DFT results

When Na2B8O13 [P2_1/c] is calculated with B3LYP, the lattice parameter along the a axis is 8.652 Å, the cell parameter along the b axis is 18.042 Å, the unit-cell parameter c is 6.617 Å and the crystallographic angle β is 93.99 °.
We ran r2SCAN+rVV10 on I at the Br position (site 1 of 4) in molybdenum bromide (MoBr3) [Pmmn] (1 out of 24) and found that its lattice parameter along the a axis is 6.141 Å, its cell parameter along the b axis is 11.38 Å, its unit-cell parameter c is 6.658 Å, its average nearest-neighbor distance at the 2-coordinate dopant site is 2.738 Å and its relative change in volume per atom is 1.286 %.
When SrRuSi3 [I4mm] is calculated with r2SCAN, the lattice parameter along the a axis is 4.231 Å, the unit-cell parameter c is 10.14 Å, the ρ is 4.994 g/cm^3, the ⟨dNN⟩ is 2.542 Å and the shortest interatomic distance is 2.382 Å.
When Zn substituting for Al in AlN [F-43m] (1 in 27) is calculated with r2SCAN, the lattice parameter along the a axis is 4.378 Å, the average nearest-neighbor distance at the 4-coordinate dopant site is 2.003 Å and the relative change in volume per atom is 0.556 %.
When TeO3 [R-3c] (at 4 GPa) is calculated with r2SCAN, the lattice parameter along the a axis is 4.856 Å, the unit-cell parameter c is 13.04 Å, the ρ is 6.574 g/cm^3, the ⟨dNN⟩ is 1.906 Å, the shortest center-to-vertex distance in the Te coordination polyhedron is 1.906 Å and the longest Te bond length in the first coordination shell is 1.906 Å. Experimentally, TeO3 (R-3c) at ambient pressure has a = 4.896, c = 13.022 Å (diffraction) and a density of 5.07 g/cm³.
When La4Ni4Ge2AsP [Imm2] (ε_[010] = +1.6%, uniaxial) is calculated with r2SCAN, the lattice parameter along the a axis is 4.089 Å, the cell parameter along the b axis is 17.07 Å, the unit-cell parameter c is 7.109 Å, the ρ is 6.970 g/cm^3, the ⟨dNN⟩ is 2.602 Å and the shortest center-to-vertex distance in the P coordination polyhedron is 2.284 Å.
When GaAl2BP4 [R3m] is calculated with r2SCAN, the lattice parameter along the a axis is 3.716 Å, the unit-cell parameter c is 36.72 Å, the ρ is 2.931 g/cm^3, the ⟨dNN⟩ is 2.215 Å, the shortest center-to-vertex distance in the Al coordination polyhedron is 2.314 Å and the longest Al bond length in the first coordination shell is 2.372 Å.
We ran r2SCAN on Lu at the Yb position in cubic Laves phase YbIr2 (1 out of 8) and found that its lattice parameter along the a axis is 7.475 Å, its average nearest-neighbor distance at the 16-coordinate dopant site is 3.106 Å and its relative change in volume per atom is 0.171 %.
We ran r2SCAN on niobium chromium nitride (NbCrN) [P4/nmm] (ε_[110] = +1%, uniaxial) and found that its lattice parameter along the a axis is 3.019 Å, its unit-cell parameter c is 7.342 Å, its ρ is 7.887 g/cm^3, its ⟨dNN⟩ is 2.075 Å, its shortest center-to-vertex distance in the Nb coordination polyhedron is 2.143 Å and its longest Nb bond length in the first coordination shell is 2.319 Å. When unstrained NbCrN (Z-phase, P4/nmm) is measured, a = 3.037, c = 7.391 Å.
We ran r2SCAN on Al at the Pt position in CoPt4 intermetallic [C2/m] (1 out of 24) and found that its lattice parameter along the a axis is 8.662 Å, its cell parameter along the b axis is 3.882 Å, its unit-cell parameter c is 6.149 Å, its average nearest-neighbor distance at the 12-coordinate dopant site is 2.718 Å and its relative change in volume per atom is -0.595 %.
We ran r2SCAN on Ga at the Ge position in GeSi4C4Sn [I-4] (1 out of 4) and found that its lattice parameter along the a axis is 7.431 Å, its unit-cell parameter c is 4.764 Å, its average nearest-neighbor distance at the 4-coordinate dopant site is 2.286 Å and its relative change in volume per atom is 0.235 %.
We ran r2SCAN on hafnium nitride (HfN) [P6_3/mmc] (ε_[0001] = -2.25%, uniaxial) and found that its lattice parameter along the a axis is 3.156 Å, its unit-cell parameter c is 5.305 Å, its ρ is 13.97 g/cm^3, its ⟨dNN⟩ is 2.254 Å, its shortest center-to-vertex distance in the Hf coordination polyhedron is 2.254 Å and its longest Hf bond length in the first coordination shell is 2.254 Å. Measurements on unstrained HfN (Fm-3m) find a density of 13840 kg/m³.
We ran PBEsol on Co9AgCu2 intermetallic [P-1] (biaxially strained by -1% in the (001) plane) and found that its lattice parameter along the a axis is 4.297 Å, its cell parameter along the b axis is 6.575 Å, its unit-cell parameter c is 9.781 Å, its ρ is 9.621 g/cm^3, its ⟨dNN⟩ is 2.424 Å and its shortest center-to-vertex distance in the Ag coordination polyhedron is 2.523 Å.
When CaTaNi6 [P4/mmm] is calculated with r2SCAN, the lattice parameter along the a axis is 3.713 Å, the unit-cell parameter c is 7.445 Å, the ρ is 9.275 g/cm^3, the ⟨dNN⟩ is 2.553 Å and the average distance d_avg from Ni to the 12 nearest atoms is 2.629 Å.
When gold tin antimonide (Au2SnSb) [P4/mmm] is calculated with r2SCAN, the lattice parameter along the a axis is 4.028 Å, the unit-cell parameter c is 5.701 Å, the ρ is 11.39 g/cm^3, the ⟨dNN⟩ is 2.848 Å, the shortest center-to-vertex distance in the Sn coordination polyhedron is 2.848 Å and the longest Sn bond length in the first coordination shell is 2.851 Å.
We ran r2SCAN+rVV10 on MoSiO2 [P3m1] and found that its lattice parameter along the a axis is 2.741 Å, its unit-cell parameter c is 7.043 Å, its ρ is 5.655 g/cm^3, its ⟨dNN⟩ is 1.888 Å, its shortest center-to-vertex distance in the Si coordination polyhedron is 1.720 Å and its longest Si bond length in the first coordination shell is 1.720 Å.
When Na2ZnSiS4 [I-4] (at 2 GPa) is calculated with PBEsol, the lattice parameter along the a axis is 6.327 Å, the unit-cell parameter c is 8.159 Å, the ρ is 2.721 g/cm^3, the ⟨dNN⟩ is 2.306 Å and the mean distance between the sulfur site and the 2 closest atoms is 2.210 Å.
We ran r2SCAN on TiWRu3Co3 intermetallic [P-4m2] and found that its lattice parameter along the a axis is 3.711 Å, its unit-cell parameter c is 7.389 Å, its ρ is 11.62 g/cm^3, its ⟨dNN⟩ is 2.577 Å, its shortest center-to-vertex distance in the Ti coordination polyhedron is 2.624 Å and its longest Ti bond length in the first coordination shell is 2.685 Å.
When K substituting for Ba in BaMgLa2O5 [Immm] (1 in 5) is calculated with r2SCAN, the lattice parameter along the a axis is 3.902 Å, the cell parameter along the b axis is 6.067 Å, the unit-cell parameter c is 11.86 Å, the average nearest-neighbor distance at the 10-coordinate dopant site is 3.087 Å and the relative change in volume per atom is 0.146 %.
When Ni4Mn3Fe [I4/mmm] is calculated with PBEsol, the lattice parameter along the a axis is 5.323 Å, the unit-cell parameter c is 6.501 Å, the ρ is 8.212 g/cm^3 and the ⟨dNN⟩ is 2.487 Å.
When copper aluminum indium sulfide (Cu4AlInS6) [Cm] is calculated with r2SCAN, the lattice parameter along the a axis is 6.520 Å, the cell parameter along the b axis is 11.36 Å, the unit-cell parameter c is 6.525 Å, the ρ is 4.296 g/cm^3, the ⟨dNN⟩ is 2.278 Å and the cell angle beta (conventional cell) is 109.8 °.
When sodium strontium lanthanum sulfide (NaSr2LaS4) [P2/m] is calculated with HSE06, the lattice parameter along the a axis is 7.224 Å, the cell parameter along the b axis is 4.242 Å, the unit-cell parameter c is 7.260 Å, the ρ is 3.667 g/cm^3, the ⟨dNN⟩ is 2.921 Å and the cell angle beta (conventional cell) is 108.7 °.
When barium tin antimonide (Ba2Sn2Sb3) [P-1] is calculated with PBEsol, the lattice parameter along the a axis is 5.140 Å, the cell parameter along the b axis is 8.607 Å and the unit-cell parameter c is 11.62 Å.
We ran HSE06 on Al at the Co position (site 1 of 2) in Co3B2O6 [Pnnm] (1 out of 12) (remark: not the ground state) and found that its lattice parameter along the a axis is 4.486 Å, its cell parameter along the b axis is 5.465 Å, its unit-cell parameter c is 8.479 Å, its average nearest-neighbor distance at the 6-coordinate dopant site is 1.924 Å and its relative change in volume per atom is -0.616 %.